Computed values

| formula | symmetry | case | method | remark | result | expt. |
|---|---|---|---|---|---|---|
| vacancy-ordered double perovskite cesium hexabromopalladate(IV) | - | - | r2SCAN+rVV10, averaged at 300 K | - | mean hole effective mass m<sub>h</sub>* 1.654 m₀ | - |
| NaNCO | R3m | +0.5% biaxial strain in the (0001) plane | r²SCAN | - | out-of-plane strain normal to (0001) -0.234 % | - |
| Sc2FeIr4SiB2 | P4/mbm | - | r²SCAN | - | maximum on-site magnetic moment 0.47 μB; magnetization 0.00 T; absolute value of the spin polarization at E<sub>F</sub> 0.0 %; energy of the lowest non-ferromagnetic order relative to the ferromagnetic state -4 meV per magnetic atom | - |
| PdBi<sub>2</sub> | Fm-3m | - | GGA-PBEsol | - | ω<sub>ln</sub> 8.8 meV; electron–phonon coupling constant times mean square phonon energy 29 meV² | - |
| LiIrSb | F-43m | - | GGA-PBEsol | - | formation energy -0.2 eV per atom | - |
| Sr2GaTaO6 | I4/m | - | r²SCAN | - | density 7.07 g/cc; decomposition energy (negative if stable) -35 meV/atom; cohesive energy 6.19 eV per atom | - |
| MnSe2O5 | C2/c | - | r2SCAN+U | - | density 4.27 g/cc; decomposition energy (negative if stable) -18 meV/atom | MnSe2O5 (ZnSe2O5 type, Pbcn): density 4.2 g/cm³ (single crystal) |
| Ni2GaSb | Pmn21 | - | PET-OMat-S (machine-learned potential) | - | softest optical mode frequency at q = 0 (negative if unstable) 79.20 1/cm | - |
| Mn<sub>7</sub>Rh<sub>2</sub> | C2/m | - | r²SCAN | - | maximum on-site magnetic moment 3.83 μB; magnetization 0.38 T; absolute value of the spin polarization at E<sub>F</sub> 0.0 %; energy of the lowest non-ferromagnetic order relative to the ferromagnetic state -247.3 meV per magnetic atom | - |
| Ga<sub>2</sub>TeSe | R3m | 2D sheet, thickness 1 layer | DFT-LDA | - | cleaving energy 0.2 J/m^2 | - |
| Y3Sc3InN7 | R3m | -1.5% uniaxial strain along [0001] | GGA-PBE | - | lattice constant a 3.357 Å; c-axis lattice parameter 55.88 Å; density 5.613 g/cc; ⟨d<sub>NN</sub>⟩ 2.336 Å; minimum first-shell coordination distance d<sub>min</sub> of In 2.356 Å; longest In–neighbour distance in the first coordination sphere 2.356 Å | - |
| AgPb2SbTe4 | Cmmm | temperature: 300 | PET-OMAD, anharmonic (SCPH), static frequency at 300 K (on a structure that the potential relaxed and DFT didn't) | - | static frequency of the lowest-lying zone-centre optic mode at 300 K by SCPH with a machine-learning interatomic potential 20 1/cm | - |
| aluminum vanadate | Pc | ISPIN = 1 | r2SCAN+rVV10 | - | density 4.12 g/cc; cohesive energy 6.17 eV per atom | - |
| DyBiOS<sub>2</sub> | P4/nmm | - | r2SCAN, an upper bound | - | potential well depth ΔE of the polar state 0.0 meV/atom; polarization switching barrier 0.0 meV/atom | - |
| indium fluoride | R-3c | - | r2SCAN+rVV10 | - | density 5.10 g/cc; decomposition energy (negative if stable) 7 meV/atom; cohesive energy 4.13 eV per atom | density 4.39 g/cm³ (hexagonal, 298 K), cohesive energy 4.31 eV per atom (heats of formation) |
| HfTi2N3 | I4/mmm | - | PET-OMAD-S (machine-learned potential) | - | softest optical mode frequency at q = 0 (negative if unstable) 154.4 1/cm | - |
| sphalerite (zinc sulfide) | - | biaxial ε<sub>∥</sub> = +1.2%, (001) plane | DFT-LDA | - | softest optical mode frequency at q = 0 (negative if unstable) 288.6 1/cm | - |
| rock-salt LiCl | Fm-3m | at 7.5 GPa | GGA-PBE | - | Voigt–Reuss–Hill shear modulus 35.40 GPa; E<sub>VRH</sub> 89.11 GPa; elastic tensor component C<sub>11</sub> 114.2 GPa; elastic tensor component C<sub>12</sub> 35.12 GPa; elastic tensor component C<sub>44</sub> 32.88 GPa | LiCl (Fm-3m) at ambient pressure: C12 23.1 GPa (single crystal, 300 K), C44 24.95 GPa (single crystal, 300 K); LiCl (NaCl structure, Fm-3m) at ambient pressure: Young's modulus 47.97 GPa (polycrystal, 298 K, Voigt-Reuss-Hill average of single-crystal constants, from single-crystal elastic constants); LiCl (rock salt, Fm-3m) at ambient pressure: shear modulus 19.26 GPa (295 K, Hill average of single-crystal constants, ultrasonic pulse); LiCl (rock-salt, Fm-3m) at ambient pressure: C11 49.4 GPa (single crystal, 298 K) |
| wurtzite cadmium selenide | P6<sub>3</sub>mc | - | DFT-LDA | - | mean atomic volume 27 Å3/atom | volume 28.05 Å³/atom (diffraction) |
| PbS | Cmcm | - | rev-vdW-DF2 | doubtful | conduction-band effective mass 0.17 m₀ | PbS (halite, Fm-3m): electron mass 0.16 m_e (density-of-states) |
| AgGaTeSe | I2<sub>1</sub>2<sub>1</sub>2<sub>1</sub> | - | r2SCAN+rVV10 | - | mean atomic volume 27 Å3/atom | - |
| BaNi<sub>2</sub>S<sub>2</sub> | I4/mmm | - | GGA-PBE | - | density 5.85 g/cc; decomposition energy (negative if stable) 149 meV/atom; cohesive energy 4.39 eV per atom; total DOS at the Fermi energy 1.03 per eV per atom | - |
| CsK<sub>3</sub>F<sub>4</sub> | Pm-3m | - | GGA-PBE | - | v<sub>t</sub> (polycrystal) 2.126 km/s; elastic-constant Debye temperature T<sub>D</sub> 250.1 K | - |
| W<sub>3</sub>Ni | Pm-3m | - | GGA-PBEsol | without LO-TO splitting | ω<sub>max</sub>(Γ) 227 1/cm | - |
| Na<sub>2</sub>LiBiF<sub>6</sub> | Pmn2<sub>1</sub> | - | r2SCAN+rVV10 | - | mean atomic volume 13 Å3/atom | - |
| In4Te2SeS | Pm | sheet, 2 layers | DFT-LDA | - | cleaving energy 0.2 J/m^2 | - |
| Ti<sub>4</sub>H | Pm-3m | - | r²SCAN | - | density 4.53 g/cc; decomposition energy (negative if stable) 81 meV/atom; cohesive energy 4.30 eV per atom; total DOS at the Fermi energy 1.26 per eV per atom | - |
| manganese(III) fluoride | C2/c | transition: Curie | PBE force theorem | - | force-theorem Weiss temperature 167 K; energy width of the spin-wave dispersion within the force-theorem approach 52 meV; force-theorem spin wave stiffness coefficient 14 meV Å² | Curie-Weiss temperature 8 K (Curie-Weiss fit 90 to 290 K, magnetic susceptibility) |
| LaLu2Rh | P4/mmm | - | r²SCAN | - | density 9.48 g/cc; decomposition energy (negative if stable) 70 meV/atom; cohesive energy 4.99 eV per atom; total DOS at the Fermi energy 1.04 per eV per atom | - |
| B<sub>2</sub>NP | P-4m2 | - | GGA-PBEsol | - | elastic tensor component C<sub>33</sub> 504.7 GPa; elastic tensor component C<sub>44</sub> 248.0 GPa; ν<sub>VRH</sub> 0.146; theoretical Vickers hardness (H<sub>v</sub>, empirical model) 32.39 GPa; longitudinal sound velocity v<sub>l</sub> (polycrystalline) 12.69 km/s; v<sub>t</sub> (polycrystal) 8.172 km/s | - |
| β-antimony trioxide | - | - | r²SCAN | - | density 5.66 g/cc; decomposition energy (negative if stable) -55 meV/atom; cohesive energy 4.13 eV per atom | density 5.67 g/cm³ (orthorhombic (valentinite), 298 K); Sb2O3 (phase not stated): cohesive energy 4.0547 eV per atom (0 K) |
| BaAg<sub>2</sub>H<sub>4</sub> | P4/mmm | element: Ba | PET-MAD, harmonic (on a structure that the potential relaxed and DFT didn't) | - | minimum optical mode frequency at Γ from a machine-learning force field (MLFF, imaginary modes negative) 47 1/cm; ω<sub>max</sub>(Γ) (MLIP, no LO-TO splitting) 1673 1/cm; lowest vibrational wavenumber among modes that double the unit cell (machine-learned force field, negative when imaginary) -266 1/cm; largest imaginary phonon frequency from a machine-learning potential (given as negative, 0 if none) -266 1/cm; highest phonon frequency from a machine-learned interatomic potential 1673 1/cm | - |